{"compound": "monoclinic C6F8(001) surface", "space_group": "P21/c", "method": "r2SCAN+D4", "surface ionization energy [eV]": 6.3}
{"compound": "CoP3 skutterudite", "method": "BLYP", "a [Å]": 7.882, "lab value": "a = 7.707 Å"}
{"compound": "tetragonal GeSi3(100) surface", "space_group": "P-4m2", "system": "outermost layer GeSi, subsurface 2 Si, from the bulk band edges", "method": "hybrid DFT (HSE06)", "surface ionization energy [eV]": 5.3}
{"compound": "tetragonal AgRhSr2C", "space_group": "P4/mmm", "method": "DFT (r2SCAN)", "optical absorption per unit volume of a small spherical particle in water between 400 and 700 nm [μm²/μm³]": 25, "optical absorption per unit volume of a small spherical particle in water between 700 and 1350 nm [μm²/μm³]": 6.6}
{"compound": "triclinic CrIn2ZnO6", "space_group": "P1", "method": "r2SCAN+U shifted to the HSE06 gap", "theoretical onset energy in excess of the band gap E_g [eV]": 0.16, "threshold energy for direct absorption of 10 per micrometer [eV]": 2.59, "α_dir(589 nm) [per μm]": 0.00, "theoretical maximum power conversion efficiency of a 0.5 μm thick solar cell from direct absorption [%]": 11.6}
{"compound": "Sr3Rh4Sb4", "space_group": "I-43m", "method": "DFT (r2SCAN)", "NN Rh–Sb separation [Å]": 2.54, "NN Sr–Sb separation [Å]": 3.33}
{"compound": "tetragonal TiCu2Cs2Se4", "space_group": "P42/mcm", "method": "r2SCAN+rVV10", "specific heat at constant volume at 298 K [kJ/(kg K)]": 0.283}
{"compound": "IrPt3Si4", "space_group": "Pm", "method": "DFT (r2SCAN)", "ΔH_f [eV/atom]": -0.7}
{"compound": "cubic Zn4SeS3", "space_group": "P-43m", "method": "DFT (r2SCAN)", "phonon contribution to the Helmholtz free energy (T = 50 K) [meV per atom]": 36, "phonon contribution to the Helmholtz free energy (T = 100 K) [meV per atom]": 33, "phonon contribution to the Helmholtz free energy (T = 200 K) [meV per atom]": 16, "phonon contribution to the Helmholtz free energy (T = 298 K) [meV per atom]": -11, "phonon contribution to the Helmholtz free energy (T = 600 K) [meV per atom]": -137, "phonon contribution to the Helmholtz free energy (T = 1000 K) [meV per atom]": -362}
{"compound": "Hf2Ni3IrSi4", "space_group": "P-4m2", "method": "DFT (r2SCAN)", "theoretical band gap [eV]": 0.0}
{"compound": "orthorhombic Co2NaF5", "space_group": "Cmcm", "method": "r2SCAN+U shifted to the HSE06 gap", "threshold energy for direct absorption of 1 per micrometer [eV]": 5.09, "theoretical onset energy in excess of the band gap E_g [eV]": 0.04, "threshold energy for direct absorption of 10 per micrometer [eV]": 7.05, "α_dir(589 nm) [per μm]": 0.00, "theoretical maximum power conversion efficiency of a 0.5 μm thick solar cell from direct absorption [%]": 0.0}
{"compound": "tetragonal Rh2ScP2", "space_group": "I4/mmm", "method": "DFT (r2SCAN)", "resistivity–mean free path product along the worst axis [×10⁻¹⁶ Ω m²]": 31.4}
{"compound": "monoclinic NiP2TeO8", "space_group": "P21/m", "method": "r2SCAN+U", "valence-band separation E_v1 − E_v2 within the VBM spin channel [eV]": 0.00}
{"compound": "Ta3GeSi5", "system": "(001) film, about 13 Å thick ({0001} on the underlying hexagonal axes), with Pt for the outermost Si", "method": "r2SCAN+rVV10", "N(E) within ~0.2 eV of E_F [states/eV per atom]": 0.511}
{"compound": "monoclinic IrHfAg2O5", "space_group": "C2/m", "method": "DFT (r2SCAN)", "remark": "the magnetic order is undecided", "magnetic moment [μ_B/atom]": 0.0}
{"compound": "tetragonal V2ThSi2N(102) surface", "space_group": "P4/mmm", "method": "DFT (r2SCAN)", "work function [eV]": 3.9}